Calculated properties

Crystal	Space group	Case	Method	Compression modulus [GPa]	experimental value
Re3Pt	P63/mmc, No. 194	-	DFT-PBE	329	-
ordered La3Al0.5In0.5N	Fm-3m, No. 225	-	DFT-PBEsol	72	-
breithauptite (NiSb)	-	-	DFT-PBEsol	129	-
Pd3Zn2Al	P4/mmm, No. 123	-	DFT (r2SCAN)	162	-
MgAgSb	F-43m, No. 216	P = 3 GPa	DFT-PBEsol	81	-
CsTlCd3Te4	Ima2, No. 46	-	r²SCAN+rVV10	19	-
CaGaGeH	P3m1, No. 156	-	DFT-PBEsol	56	-
Na3Ni10O20	P2/m, No. 10	-	r²SCAN+rVV10	75	-
InAlP2	P3m1	-	DFT-PBEsol	76	-
CaAgPb	Pnma	-	DFT (r2SCAN)	49	-
Re2O7	C2/m	-	r²SCAN+rVV10	35	-
PtF4	Fdd2	-	r²SCAN+rVV10	51	-
La2Y4Se9S2	Pm, No. 6	non-spin-polarized	DFT (r2SCAN)	70	-
TiSiC2	P-4m2, No. 115	-	PET-OMat-S (machine-learned potential)	173	-
RbCrTi3O8	P1, No. 1	-	r²SCAN+rVV10	66	-
In2ScN3	P-3m1	-	DFT-PBEsol	190	-
TmCo2ScO6	Pmc21, No. 26	-	DFT-PBE	208	-
NiSi2	Fm-3m, No. 225	-	r²SCAN+rVV10	166	-
ZrNbN	P3m1, No. 156	-	DFT (r2SCAN)	212	-
rock-salt HfN	-	-	DFT-PBEsol	292	bulk modulus = 306 GPa (rock salt, from single-crystal elastic constants)
W2CoNiSi2	Cmcm, No. 63	non-spin-polarized	DFT (r2SCAN)	297	-
Mg2Ni3N	R-3m, No. 166	-	DFT (r2SCAN)	142	-
Ag2CuIn	I-4m2, No. 119	-	DFT (r2SCAN)	102	-
WNb2CN2	P-6m2, No. 187	-	DFT-PBEsol	339	-
RbPb2Br5	I4/mcm	-	DFT (r2SCAN)	16	-
Li4H3I	Pm-3m, No. 221	-	vdW-DF-cx	23	-
K2Ti5O8N2	Cm, No. 8	-	r²SCAN+rVV10	89	-
monoclinic LaNbO4	-	-	DFT-PBEsol	129	bulk modulus = 111 GPa (high-pressure study to 3.3 GPa)
diamond-cubic Ge	Fd-3m	-	PET-OMAD-S (machine-learned potential)	63	bulk modulus = 77.2 GPa
LiCuTe2	Cmc21	no spin	r²SCAN+rVV10	43	-
NaTlSe2	R-3m, No. 166	-	DFT-PBEsol	37	-
Mo4BP3	Cmcm, No. 63	-	DFT (r2SCAN)	241	-